Simulation summary

CsH₂N (Cm), (100) biaxial strain, ε∥ = +2%, ε⊥ = 0 by DFT (r2SCAN) → energy relative to the unstrained cell 1.469 meV/atom, mean in-plane stress, positive in tension 0.572 GPa
Rb₂Cd₂Si₂O₇ (P3̄1m) by DFT (r2SCAN) → electrons per atom (filled shells, Rb 4p) 5.9, band centre from the valence band top (filled shells, Rb 4p) -9.57 eV, electrons per atom (filled shells, Cd 4d) 9.9, band centre from the valence band top (filled shells, Cd 4d) -6.40 eV, electrons per atom (filled shells, Si 3p) 0.9, band centre from the valence band top (filled shells, Si 3p) -4.02 eV
CuAlₓIn₁₋ₓS₂ (x = 0.25) (I4̄2d), configurationally random alloy by hybrid DFT (HSE06) → calculated band gap with spin-orbit coupling 1.54 eV, calculated gap bowing 0.69 eV
Sc3Se2SF3 (R32) by PET-MAD-S 1.6+D3(BJ) (machine-learned potential) (remark: without LO-TO splitting) → top optical phonon 387 cm-1
SrMgF4 (Cmcm) by DFT (r2SCAN) → mean Bader basin volume (Sr) 17.6 Å³, mean Bader basin volume (Mg) 4.3 Å³, mean Bader basin volume (F) 14.8 Å³
MnH₃C₇O₃ (P1̄) by r2SCAN+rVV10 → hole mass (at 3° from a) 14 m_e
Ag₄Au₂Bi₃ (C2/m) by DFT (r2SCAN) → states at Fermi level with spin-orbit coupling 0.43 per eV per atom
VPt8 (I4/mmm) by DFT (r2SCAN) (remark: the magnetic order is undecided) → net moment 0.0 μB/atom
CsCaMnCl6 (C2) by r2SCAN+U+rVV10 → energy above hull 71 meV/atom, density 2.50 g/cm³
BaPt₂Sn₂ (P2₁/m) by DFT (r2SCAN) → plasma frequency 3.79 eV, rms Fermi velocity 5.58 ×10⁵ m/s, resistivity times mean free path 20.5 ×10⁻¹⁶ Ω m², lowest plasma frequency 2.79 eV, highest plasma frequency 4.58 eV, resistivity times mean free path along best axis 14.0 ×10⁻¹⁶ Ω m²
MnSi(BO₃)₂ (R3̄) by r2SCAN+U → mean spins with what they induce (Mn) 5 μB
InAsSe₃ (Cmc2₁) by r2SCAN and r2SCAN+rVV10 (remark: signs depend on the cell's orientation) → ions' part of the Pockels coefficient (r51) -15.1 pm/V, ions' part of the Pockels coefficient (r33) 6.65 pm/V, ions' part of the Pockels coefficient (r13) -2.64 pm/V, ions' part of the Pockels coefficient (r23) 1.53 pm/V, ions' part of the Pockels coefficient (r42) 1.11 pm/V
V2B3 (Cmcm), +1% biaxial strain in the (001) plane by r2SCAN+D3(BJ) → density of states within about 0.2 eV of the Fermi level 0.379 states/eV per atom, energy relative to the unstrained cell 3.584 meV/atom, mean in-plane stress, positive in tension 6.868 GPa
ScPd9Cu2 (P4/mmm) by DFT (r2SCAN) → mean Bader charge (Sc) 1.67 e, mean Bader charge (Pd) -0.25 e, mean Bader charge (Cu) 0.31 e
SrPd4As2 (Cmmm) by DFT (r2SCAN) → width of hyperbolic range 0.00 eV, mean interband ε2 from 800 to 2500 nm 28
Mg₃Nb₂O₈ (C2/m) by DFT (r2SCAN) → elastic constant (C44) 55.0 GPa, elastic constant (C55) 67.6 GPa, elastic constant (C66) 61.2 GPa, elastic constant (C15) 16.6 GPa, elastic constant (C25) -16.0 GPa, elastic constant (C35) -6.5 GPa
rock-salt SrSe (110) (Fm3̄m), SrSe-terminated, with SrSe beneath, from the bulk band edges by r2SCAN+rVV10 → surface electron affinity 2.2 eV; vs experiment: SrSe (Fm-3m): surface electron affinity 1.77 eV (temperature dependence of conductivity and thermionic emission)
Rb₂KNiF₆ (I4/mmm) by r2SCAN+U → Curie Weiss temperature 0.52 K
Sc4ZnC2Sb (P-6m2) by DFT (r2SCAN) → resistivity times mean free path along worst axis 156 ×10⁻¹⁶ Ω m², spin polarisation of current -5 %
LiSrN (P4₂/mmc), hole transport by HSE06+SOC → Seebeck coefficient at 600 K (doping 1e+18 per cm³) 658 μV/K, Seebeck coefficient at 600 K (doping 1e+19 per cm³) 460 μV/K, Seebeck coefficient at 600 K (doping 1e+20 per cm³) 266 μV/K, Seebeck coefficient at 600 K (doping 1e+21 per cm³) 104 μV/K
TmRh3C (Pm-3m), (110) surface, ending in half a plane of Rh over TmRhC by DFT (r2SCAN) → work function 3.9 eV
TiAu₆Al₂ (Fmmm) by DFT (r2SCAN) → energy of formation -0.4 eV/atom
LaMn₂GeSi (I4mm), biaxially strained by +0.5% in the (001) plane by DFT (PBEsol) → net moment 0.7 μB/atom
Sr₆As₂PTe (P2₁/c) by r2SCAN+rVV10 → energy of formation -1.3 eV/atom